Calculated properties

formula; symmetry; system; theory; result; expt.
Mo2VNb; #216; -; LDA (VWN); "average DOS within approximately ±0.2 eV of the Fermi level 0.735 states/eV per atom; ⟨vF⟩ 6.306 10⁵ m/s"; -
Ga6La4O15; #46; -; DFT (r2SCAN); total (electronic + ionic) dielectric constant 21.1; -
Pd8Mn; I4/mmm; spins alternating (110) planes; DFT-PBEsol; net magnetization 0.00 μ_B/atom; -
MoNbTe4; #164; -; DFT (LDA); atomic volume 24.7 A^3/atom; -
WO8P2; #12; -; hybrid DFT (HSE06); "theoretical minimum direct energy gap 3.62 eV; theoretical band gap in the presence of spin-orbit coupling 3.61 eV; theoretical lowest direct energy gap with spin–orbit effects 3.61 eV"; -
SrB2O4; Pbcn; Sm on Sr's site, in the growth that favours it most; r²SCAN with HSE06 band edges; formation energy for EF in the middle of the band gap -0.37 eV; -
CaIrGa4; Cmcm; -; DFT (r2SCAN); "hyperbolic spectral bandwidth Δ(ħω) 0.00 eV; mean ε2 over 800–2500 nm (interband only, no Drude term) 50"; -
orthorhombic Sb2O3; #56; -; MACE-MPA-0 (machine-learned potential); E_form -1.50 eV/atom; formation enthalpy -708.7 kJ/mol (298 K, assessed thermochemical value)
Hf2ZrGeO8; I-4; -; MACE-MPA-0 (machine-learned potential); E_form -3.19 eV/atom; -
GaRhS3; Pnma; -; DFT (r2SCAN); electron effective mass m* 1.10 m₀; -
C14H7NaO8; #2; -; hybrid DFT (HSE06); theoretical Eg 2.71 eV; -
MnSr2Si2O7 melilite; -; -; r²SCAN+U; "centroid of the Sr-projected phonon DOS 127 1/cm; centroid of the Mn-projected phonon DOS 210 1/cm; centroid of the Si-projected phonon DOS 588 1/cm; centroid of the O-projected phonon DOS 468 1/cm"; -